Calculated properties

r2SCAN meta-GGA run on Sc₄C₂S (space group Cmcm) finished: volume = 15.5 Å³/atom
r2SCAN meta-GGA run on NbIr₂ (space group I4₁/amd) finished: volume = 15.2 Å³/atom
SevenNet-0 (machine-learned potential) run on YV₂Sn₂ (space group I4/mmm) finished: volume = 21.5 Å³/atom
r2SCAN meta-GGA run on SrCrIrP₂ (space group I4̄m2) finished: volume = 18.6 Å³/atom
CHGNet 0.3.0 (machine-learned potential) run on Au₃InSb₂ (space group Cmcm), +1% uniaxial strain along [100] finished: volume = 23.9 Å³/atom
r2SCAN+rVV10 run on Nb₃C₂ (space group Fddd) finished: volume = 13.0 Å³/atom
r2SCAN meta-GGA run on Cs₂Cd₂F₇ (space group C2/m) finished: volume = 19.9 Å³/atom
BEEF-vdW run on In₅Al₃As₄Sb₄ (space group R3m) finished: volume = 31.1 Å³/atom
revPBE+D3 run on orthorhombic PdSe2 (space group Pbca) finished: volume = 19.3 Å³/atom [expt.: volume 21.20 Å³/atom (diffraction)]
MS0 run on CaSrZnN₂ (space group I4mm) finished: volume = 17.7 Å³/atom
r2SCAN meta-GGA run on In₄AlPBi₄ (space group I4̄m2) finished: volume = 34.4 Å³/atom
optPBE-vdW run on RuCuNiAl₃ (space group P3m1) finished: volume = 13.1 Å³/atom
HISS run on Sc₂CuPdAl₂ (space group C2/m) finished: volume = 16.8 Å³/atom
HSE06 hybrid DFT run on scheelite LiLuF₄ finished: volume = 11.6 Å³/atom
r2SCAN meta-GGA run on Pd₅Al (space group P4/mmm) finished: volume = 14.6 Å³/atom
r2SCAN meta-GGA run on Ta6O (space group C2/m), at 20 GPa finished: volume = 15.1 Å³/atom